Task: estimate the r²SCAN result for ErPdSn (P-62m).
Answer: shear modulus G 48.5 GPa, Young's modulus of elasticity 126 GPa, ν 0.30, theoretical density 10.3 g/cc, hydrostatic bulk modulus 107 GPa and universal anisotropy index A^U 0.49

Task: estimate the r²SCAN result for KAgO (I4/mmm).
Answer: electron effective mass 0.70 mₑ

Task: estimate the r²SCAN result for Sr3Cu2Au4 (C2/m).
Answer: bulk elastic modulus 58 GPa

Q: What does r²SCAN give for ordered Pd7Ga0.5Al0.5 (P4/mmm)?
A: The electron occupation of the 4d subshell per palladium atom is 9.3, the Pd 4d-band center vs. EF (occupied states) is -2.63 eV, the electron occupation of the 4s subshell per gallium atom is 1.1, the Ga 4s-band center vs. EF (occupied states) is -7.00 eV, the electron occupation of the 4p subshell per gallium atom is 2.0 and the Ga 4p-band center vs. EF (occupied states) is -3.99 eV.

Task: estimate the r²SCAN result for Cu2CdGeS3Se (Cm).
Answer: average volume per atom 20.5 Å^3/atom

Task: estimate the SCAN+rVV10 result for CoBiO3 (Pm-3m).
Answer: theoretical band-gap energy 0.42 eV
Experiment gives CoBiO3 (tetragonal perovskite, P4mm) a band gap of 1.7 eV (powder, soft X-ray emission and absorption).

Task: estimate the r2SCAN+rVV10 result for Al2Te2Se (Imm2).
Answer: Pugh's ratio B/G 1.58, longitudinal speed of sound 3.57 km s⁻¹, vt 2.09 km s⁻¹, average sound velocity 2.32 km s⁻¹, Debye temperature TD 223 K and lower limit of lattice thermal conductivity 0.45 W/m-K

Task: estimate the r2SCAN+rVV10 result for Cu2ZnSnTe2Se2 (C2).
Answer: F_vib(50 K) 24 meV/atom, F_vib(100 K) 18 meV/atom, F_vib(200 K) -7 meV/atom, F_vib(298 K) -43 meV/atom, F_vib(600 K) -198 meV/atom and F_vib(1000 K) -463 meV/atom

Task: estimate the rev-vdW-DF2 result for Ti3VS3Se5 (P3m1).
Answer: mean density of states in a window of roughly ±0.4 eV centred on EF 0.496 states/eV per atom, DOS spin polarization near EF -10.24 % and maximum site-projected spin moment 0.717 μ_B

Task: estimate the r2SCAN+rVV10 result for Cs2TeBr2F4 (I4/mmm).
Answer: average volume per atom 30.4 Å^3/atom

Task: estimate the HSE result for a magnesium vacancy in ordered Mg0.4Cd0.6Se (I-4m2) (remark: further charges may be stable).
Answer: (2+/0) level relative to the valence band maximum 0.72 eV, (2+/0) level's depth below the conduction band minimum 1.53 eV, (0/2−) level relative to the valence band maximum 0.99 eV and (0/2−) level's depth below the conduction band minimum 1.26 eV

Q: What does HSE06 + spin-orbit coupling give for valence-band holes in Ba4InNbO8 (Cmmm)?
A: The Seebeck coefficient (1e+18 cm⁻³ doping, 900 K) is 837 μV/K, the Seebeck coefficient (1e+19 cm⁻³ doping, 900 K) is 639 μV/K, the Seebeck coefficient (1e+20 cm⁻³ doping, 900 K) is 442 μV/K and the Seebeck coefficient (1e+21 cm⁻³ doping, 900 K) is 252 μV/K.